Computed values

compound, space group, system, functional, result, experiment
BaSc2F8, C2, -, HSE06, optical dielectric constant 2.23; refractive index 1.49; birefringence δ 0.023; normal-incidence reflectance below the band gap 0.039; optical polarizability 11.4 Å³ per formula unit, -
AlMnCa2O6, #14, -, r2SCAN+U, enthalpy of formation -2.75 eV per atom, -
Nd7AsBr12, #148, -, r2SCAN+rVV10, orbital-resolved DOS at E_F for Nd 5d (eV⁻¹ per Nd atom) 0.42; orbital-resolved DOS at E_F for As 4s (eV⁻¹ per As atom) 0.00; orbital-resolved DOS at E_F for As 4p (eV⁻¹ per As atom) 0.016; orbital-resolved DOS at E_F for Br 4p (eV⁻¹ per Br atom) 0.029, -
Ni4Si (310) surface, #87, ISPIN = 1, r²SCAN, work function 4.89 eV, -
Rb3GdO3, C2/m, -, r2SCAN+rVV10, ΔE_hull 80 meV atom⁻¹; cohesive energy per atom 4.26 eV per atom; density 4.66 g/cm3, -
CuY4Te3, #65, -, r2SCAN+rVV10, compression modulus 63 GPa, -
Sr3BO3P, #194, -, r²SCAN, mean atomic volume 19.1 Å^3/atom, volume = 19.02 Å³/atom (diffraction)
melilite-type Be2Y2SiO7, -, -, r²SCAN, 1D u_rms(Y) at 0 K 0.035 Å; 1D u_rms(Be) at 0 K 0.057 Å; 1D u_rms(Si) at 0 K 0.039 Å; 1D u_rms(O) at 0 K 0.053 Å, -